Calculated properties

Compound	Symmetry	Functional	Result	experimental value
monoclinic F8Na2Zn3	C2/m	DFT-r2SCAN	electron effective mass m_e* along the b direction 0.53 m_0; m_e*[001] 0.54 m_0; effective electron mass along a* 0.61 m_0	-
orthorhombic GeS (germanium monosulfide)	P212121	DFT-r2SCAN	conduction-band density-of-states effective mass 0.71 m_0; N_C (300 K) 1.5e+19 cm^-3; energy separation between the two lowest conduction bands 0.00 eV; hole eff. mass 0.99 m_0; DOS effective mass m*_DOS (holes) 1.6 m_0; valence-band effective DOS at 300 K 5.1e+19 cm^-3	GeS (orthorhombic layered, Pnma): hole mass = 1.59 m_e (along b, 77 K, ARPES)
orthorhombic BrHTl	Immm	r2SCAN+rVV10	formation energy per atom -0.59 eV atom⁻¹	-
tetragonal La2P4Rh3Ti	P-4m2	DFT-r2SCAN	bulk elastic modulus 141 GPa	-